## monoclinic Br6 K1 Mn2 Rb1 (#15)
HSE06 hybrid DFT results
sizes of the largest moments within atomic spheres (Mn): 4.41 μB

## triclinic Ca2 Fe1 O6 W1 (#2)
HSE06 hybrid DFT results
sizes of the largest moments within atomic spheres (Fe): 3.43 μB

## AcNiIrO6 (P312)
HSE06 hybrid DFT results
sizes of the largest moments within atomic spheres (Ir): 1.17 μB
sizes of the largest moments within atomic spheres (Ni): 0.93 μB
sizes of the largest moments within atomic spheres (O): 0.23 μB

## orthorhombic Al1 F5 Mn1 (#71)
HSE06 hybrid DFT results
sizes of the largest moments within atomic spheres (Mn): 4.19 μB
lab value: Al1 F5 Mn1 (phase not stated): ordered moment 4.05 μB (for Mn, 1.2 K)

## monoclinic Ba1 O8 Ru2 (#12)
HSE06 hybrid DFT results
sizes of the largest moments within atomic spheres (Ru): 0.38 μB
sizes of the largest moments within atomic spheres (O): 0.11 μB

## monoclinic As4 Co3 O16 Zn3 (#14)
HSE06 hybrid DFT results
sizes of the largest moments within atomic spheres (Co): 2.61 μB

## Mn3O(PO4)3 (P21/m)
HSE06 hybrid DFT results
sizes of the largest moments within atomic spheres (Mn): 3.25 μB

## triclinic Cr2 O24 P6 Ti3 V1 (#1)
HSE06 hybrid DFT results
sizes of the largest moments within atomic spheres (Cr): 3.27 μB
sizes of the largest moments within atomic spheres (V): 1.52 μB
sizes of the largest moments within atomic spheres (Ti): 0.68 μB

## AcNiRuO6 (P312)
HSE06 hybrid DFT results
sizes of the largest moments within atomic spheres (Ru): 1.61 μB
sizes of the largest moments within atomic spheres (O): 0.13 μB

## monoclinic Au1 Cl6 Hg1 Tl2 (#12)
HSE06 hybrid DFT results
sizes of the largest moments within atomic spheres (Au): 0.44 μB

## Sr4FeOsO8 (Cmmm)
HSE06 hybrid DFT results
sizes of the largest moments within atomic spheres (Fe): 3.98 μB
sizes of the largest moments within atomic spheres (Os): 1.36 μB
sizes of the largest moments within atomic spheres (O): 0.19 μB

## monoclinic C2 Ce1 K1 O6 (#15)
HSE06 hybrid DFT results
sizes of the largest moments within atomic spheres (Ce): 0.95 μB

## orthorhombic O11 V6 (#63)
HSE06 hybrid DFT results
sizes of the largest moments within atomic spheres (V): 1.44 μB

## monoclinic CuF2 (P21/c)
HSE06 hybrid DFT results
sizes of the largest moments within atomic spheres (Cu): 0.82 μB
lab value: ordered moment 0.75 μB (monoclinic distorted rutile, for Cu, neutron powder diffraction)

## quadruple perovskite LaCu3Cr4O12
HSE06 hybrid DFT results
sizes of the largest moments within atomic spheres (Cr): 2.34 μB
lab value: ordered moment 1.6 μB (for Cr, 5 K, neutron powder diffraction)

## monoclinic manganese(III) phosphate (#15)
HSE06 hybrid DFT results
sizes of the largest moments within atomic spheres (Mn): 3.31 μB

## monoclinic Ge2 O6 V1 (#14)
HSE06 hybrid DFT results
sizes of the largest moments within atomic spheres (V): 0.76 μB

## monoclinic Br2 I4 Rb2 V1 (#12)
HSE06 hybrid DFT results
sizes of the largest moments within atomic spheres (V): 1.10 μB

## triclinic Be1 Cr1 F6 Pb1 (#1)
HSE06 hybrid DFT results
sizes of the largest moments within atomic spheres (Cr): 3.08 μB

## triclinic C18H22CuN4O6 (#2)
HSE06 hybrid DFT results
sizes of the largest moments within atomic spheres (Cu): 0.71 μB

## Cs2Be2F7 (C2/m)
HSE06 hybrid DFT results
sizes of the largest moments within atomic spheres (F): 0.23 μB

## NaCdCrCl6 (P-31c)
HSE06 hybrid DFT results
sizes of the largest moments within atomic spheres (Cr): 2.77 μB

## MnFe2I6Br2 (P-3)
HSE06 hybrid DFT results
sizes of the largest moments within atomic spheres (Mn): 4.56 μB
sizes of the largest moments within atomic spheres (Fe): 3.80 μB
sizes of the largest moments within atomic spheres (Br): 0.18 μB

## cubic Cu3 Mn4 O12 Zn1 (#204)
HSE06 hybrid DFT results
sizes of the largest moments within atomic spheres (Mn): 2.59 μB
sizes of the largest moments within atomic spheres (Cu): 0.71 μB